| Element | First electron affinity (kJ/mol) |
|---|---|
| dysprosium | 1.5 |
| ytterbium | unbound |